Computed values

Task: estimate the PET-OMAD-S (machine-learned potential) result for WC-type niobium nitride (biaxial ε∥ = +2%, (11-20) plane).
Answer: wavenumber of the lowest-lying optical phonon at the Brillouin zone centre (negative if imaginary) 471.1 cm⁻¹

Task: estimate the DFT (r2SCAN) result for Ac2CoNiO6 (space group R-3).
Answer: site magnetic moment (max.) 1.44 Bohr magnetons, μ_0M_s 0.29 T and min(E_non-FM) − EFM 32 meV per magnetic atom

Q: What does DFT (r2SCAN) give for S5Se3Zn8 (space group P3m1) ([1-100] axis strained uniaxially by +2%)?
A: The harmonic average of the effective mass of holes over crystal directions is 0.457 m_0, the elastic strain energy is 2.312 meV atom⁻¹ and the applied uniaxial stress (σ > 0 for tension) is 1.805 GPa.

Task: estimate the r2SCAN+rVV10, for the best-conducting or the mean polarisation result for Bi4Hg3Na2Pb (space group P4/mmm).
Answer: energy of the lowest-lying plasmon mode for the most conducting or the mean polarization 11.09 eV

Q: What does r2SCAN+U+rVV10 give for Cl6Mn2Zn (space group Pnnm)?
A: The site magnetic moment (max.) is 4.47 Bohr magnetons, the μ_0M_s is 0.00 T and the min(E_non-FM) − EFM is -15 meV per magnetic atom.

Q: What does PET-OMat-S (machine-learned potential) give for As2CaMg2 (space group P-3m1) (external pressure of 3 GPa)?
A: The cell volume per atom is 22 Å³ per atom.
As measured, As2CaMg2 (P-3m1) at ambient pressure has a volume of 23.26 Å³/atom (diffraction).

Q: What does r2SCAN+rVV10 give for LuAuSe2 (space group R-3m)?
A: The crystal density is 7.85 g/cc and the atomization energy per atom is 4.66 eV atom⁻¹.

Q: What does DFT (PBEsol) give for AlNTi2 MAX phase (external pressure of 5 GPa)?
A: The length of lattice vector a is 2.937 Å, the cell parameter along the c axis is 13.40 Å, the crystal density is 4.536 g/cc, the mean NN distance is 2.231 Å, the d_min(Ti–first shell) is 2.048 Å and the d_max from Ti to its first coordination shell is 2.048 Å.
In the lab, AlNTi2 (211 MAX phase, P63/mmc) at ambient pressure shows a = 2.989, c = 13.614 Å. In the lab, AlNTi2 (H phase, P63/mmc) at ambient pressure shows a density of 4.31 g/cm³ (298 K, from X-ray lattice parameters).